CrFeGaTi in F-43m, cubic was studied in hybrid DFT (HSE06), where its calculated band-gap energy equals 0.91 eV.
CrCuHfS4 in P2/m, monoclinic was studied in DFT (r2SCAN), where its E_coh (SOC) equals 4.75 eV atom⁻¹.
AgLa3O6 in P2/m, monoclinic was studied in DFT (r2SCAN), where its effective hole mass parallel to b equals 1.8 m_0, its m*h (22° off [10−1]) equals 2.0 m_0 and its m*h (9° off [101]) equals 5.5 m_0.
Within DFT (r2SCAN), Al2F12Li3Na3 in Ia-3d, cubic is found to have an elastic tensor component C11 of 94.7 GPa, an elastic tensor component C12 of 32.0 GPa and an elastic tensor component C44 of 29.7 GPa.
Within DFT (r2SCAN), Al2GdIr in Cmcm, orthorhombic is found to have a volume of 19.3 Å^3/atom.
NaSrP in P-62m was studied in GW (G0W0@r²SCAN), where its calculated band-gap energy equals 2.48 eV.
MgCdZn4O6 in P3 (+3% biaxial strain in the (0001) plane) was studied in DFT-PBEsol, where its total energy per atom referenced to zero strain equals 11.86 meV/atom and its average of the two in-plane principal stresses (tension taken as positive) equals 4.991 GPa.
Within r²SCAN+D4, Ge2SSe in P21/m, monoclinic is found to have a volume of 22.6 Å^3/atom.
CuHfPd in I4mm, tetragonal ((110)-plane biaxial strain: -1%) was studied in hybrid DFT (HSE06), where its volume equals 15.9 Å^3/atom.
FeP4 in C2221, orthorhombic (absolute temperature 300 K) was studied in DFT (r2SCAN), where its a-axis phonon thermal conductivity κph equals 40 W m⁻¹ K⁻¹, its κL along b equals 35 W m⁻¹ K⁻¹ and its c-axis lattice thermal conductivity equals 31 W m⁻¹ K⁻¹.
C6H11NO in C2/c, monoclinic was studied in r²SCAN+rVV10, where its electron effective mass equals 2.00 m_0.
Within DFT (r2SCAN), Ba2BiO6Pt in Fm-3m, cubic is found to have an elastic tensor component C11 of 215 GPa, an elastic tensor component C12 of 21.4 GPa and an elastic tensor component C44 of 52.3 GPa.
Within DFT (r2SCAN), GeNi2 in P-62m, hexagonal (remark: doubtful) is found to have a mean density of states in a window of roughly ±0.2 eV centred on EF of 0.346 states/eV per atom.
Within DFT (r2SCAN), a (100)-oriented surface of BiCuPdS3 in P212121, orthorhombic (Bi termination above Cu, half a layer of S, Bi, 2 Pd, Cu and 6 S) is found to have a calculated E_gap at the surface of 0.66 eV.
La2YHfN4 in P2/m was studied in DFT (r2SCAN), where its Y-site Vzz equals 4.62 ×10²¹ V/m², its quadrupole asymmetry parameter for yttrium equals 0.55, its Hf-site Vzz equals 9.11 ×10²¹ V/m², its quadrupole asymmetry parameter for hafnium equals 0.97, its magnitude of the Hf quadrupole coupling constant equals 743 MHz and its maximum hafnium nuclear quadrupole resonance (NQR) frequency equals 143 MHz.
GaMg8Pt2 in C2/m, monoclinic was studied in DFT (r2SCAN), where its λ_dip (reflectance) equals 720 nm and its reflectivity at the dip wavelength equals 69 %.
Within DFT (r2SCAN), As2CdMgP2Sr4 in Pm, monoclinic is found to have a wavenumber of the lowest-lying optical phonon at the Brillouin zone centre (negative if imaginary) of 49.46 cm-1.
Ba2CuIr3O12 in P-1, triclinic was studied in r²SCAN+U, where its minimum Ir–O interatomic distance equals 1.78 Å, its minimum Cu–O interatomic distance equals 1.85 Å and its minimum Ba–O interatomic distance equals 2.59 Å.
Within r²SCAN+rVV10, rock-salt SeSr in Fm-3m, cubic is found to have a volume of 30.4 Å^3/atom. In the lab, it shows a volume of 30.23 Å³/atom (diffraction).
InLiO4Zn2 in I-42m, tetragonal was studied in DD-RSH-CAM, where its calculated lowest direct bandgap equals 4.125 eV.
Within a learned potential, on slabs that it relaxed and DFT didn't, DyGaO3 in Ia-3 is found to have a ⟨γ⟩_Wulff (MLIP-relaxed slabs, not DFT-relaxed) of 1.52 J/m^2, an area fraction of the dominant facet family in the Wulff shape (MLIP-relaxed slabs, no DFT relaxation) of 34 %, a flatness of the Wulff construction from slabs optimized with a machine-learned interatomic potential and not with DFT of 1, an elongation of the equilibrium crystal shape from slabs relaxed with a machine-learned potential rather than DFT of 1 and a sphericity Ψ of the Wulff construction from slabs optimized with a machine-learned interatomic potential and not with DFT of 0.96.
Ga3IrLa2 in Cm, monoclinic was studied in DFT (r2SCAN), where its ΔHf equals -0.77 eV atom⁻¹.
Within r²SCAN+rVV10, C10H8ClCuN2S in P-1, triclinic is found to have a ΔHf of -0.04 eV atom⁻¹.
S4Sc5Sn in I4/m, tetragonal was studied in DFT (r2SCAN), where its L* equals 69, its colour parameter a* equals -4, its CIELAB b* equals 0.00 and its chroma (C*ab) equals 4.